Calculated properties

At the r²SCAN level, Ga11Co4Mg [P2/m] shows a net moment of 0.0 μB per atom. At the r²SCAN+rVV10 level, Ag2CaKTe4 [I4mm] shows an energy of formation of -0.8 eV per atom. At the r²SCAN level, Mn2Na2S3 [C2/c] shows a mean Bader basin volume (Na) of 9.6 Å³, a mean Bader basin volume (Mn) of 13.9 Å³ and a mean Bader basin volume (S) of 33.6 Å³. According to r²SCAN with spin–orbit coupling, MgCdZn2O4 [I-42m] has a undoped conductivity over relaxation time (a, 900 K) of 0.0025 ×10¹⁸ per Ω m s and a undoped conductivity over relaxation time (c, 900 K) of 0.0025 ×10¹⁸ per Ω m s. According to r²SCAN+rVV10, C15H14Cl2N2O2 [P-1] has an electrons per atom (filled shells, N 2p) of 3.7, a band centre from the valence band top (filled shells, N 2p) of -4.70 eV, an electrons per atom (filled shells, Cl 3p) of 5.1 and a band centre from the valence band top (filled shells, Cl 3p) of -3.48 eV. At the rev-vdW-DF2 level, Ta2Mn3O8 [I41/a] shows an energy of formation of -2.3 eV per atom. According to revPBE+D3, spinel CoCr2O4 [Fd-3m] (remark: D3 may have made this false) has an electronic permittivity of 10.3. According to r²SCAN+U, CrErTeO6 [P-31c] (T = 600 K) has a lattice thermal conductivity (a) of 6.3 W/(m K), a lattice thermal conductivity (b) of 6.3 W/(m K) and a lattice thermal conductivity (c) of 5.3 W/(m K). At the r²SCAN with HSE06 band edges level, La replacing Sr (La(Sr)) in CaSr4O5 [I4/m] (remark: further charges may be stable) shows a transition level above valence band (+1/0) of 4.87 eV and a transition level below conduction band (+1/0) of 0.02 eV. According to r²SCAN+rVV10, melt-quenched amorphous As22Sb22Te32Se24 (remark: a learned potential made the glass) has a density of 5.39 g/cm³. According to r²SCAN+rVV10 with HSE06 band edges, the ErMg (110) (Pm-3m)/yttrium orthoaluminate (001) (Pnma) interface (remark: this method failed a lab check: a barrier's change between two metals on one substrate; 4f levels left out) has an electron barrier of 2.60 eV and a hole barrier of 4.76 eV. According to r²SCAN, the Zn2GeSiN4(100) surface [P21] (outermost layer ZnGeN, subsurface N) has a filled surface states above valence top of 1.79 eV, an empty surface states below conduction bottom of 0.91 eV and a tensile surface stress averaged over directions of 3.1 N/m. At the r²SCAN with HSE06 band edges level, Mg vacancy in Mg2ZnO3 [P-3m1] shows a zero phonon line (electron capture at charge -1) of 3.68 eV, a relaxation energy (electron capture at charge -1) of 1.21 eV, a mean phonon energy (electron capture at charge -1) of 64 meV, a lower bound on the Huang Rhys factor (electron capture at charge -1) of 19.0, a classical barrier to nonradiative capture (electron capture at charge -1) of 1.26 eV and an emission peak if radiative (electron capture at charge -1) of 2.47 eV. According to HSE, MgLa2BaS5 [I4/mcm] (+2% strain applied along the [110] axis) has a calculated smallest direct gap of 2.343 eV. According to vdW-DF-cx, Bi2Ge3O9 [P63/m] has a lattice constant a of 6.958 Å and a lattice constant c of 9.922 Å. Measurements on it find a = 7.006, c = 9.786 Å (diffraction). At the MGGAC level, AlGa2B2As5 [R3m] (R3m ordering, 10% unlike pairs) shows a calculated band gap of 0.8 eV. According to r²SCAN+rVV10, C18H10F8 [P-1] has an electron mass (at 10° from the normal to the bc plane) of 12 m_e and an electron mass (at 2° from [011]) of 30 m_e. At the r²SCAN+U level, AuNiF6 [R-3] shows a calculated least direct gap of 0.94 eV and a calculated band gap with spin-orbit coupling of 0.81 eV. At the r²SCAN+rVV10 and r²SCAN level, BiCs3O3 [P213] shows a largest shear thickness coupling k2 of 0.9 %, a largest clamped film e31f of 0.09 C/m² and a largest harvesting figure of 0.11 GPa. At the r²SCAN+U and HSE06 level, nickel orthosilicate olivine shows a static permittivity of 7. Measurements on it find a static permittivity of 7.04 (olivine, ceramic, microwave frequency, 95.7% dense, Hakki-Coleman resonator). According to r²SCAN, Mg2(BO3)F [Pnma] has a Frohlich binding (hole) of 946 meV and a Frohlich binding (electron) of 185 meV. At the HSE level, Zn3V [Cmcm] shows a net moment of 0.4 μB per atom. At the r²SCAN level, Zn2Cd3Se4Te [Cm] (pressurized to 6 GPa) shows a volume of 25 Å³ per atom. According to GGA-PBEsol, CdLiNaO2 [C2/m] has a mean electron mass of 0.31 electron masses.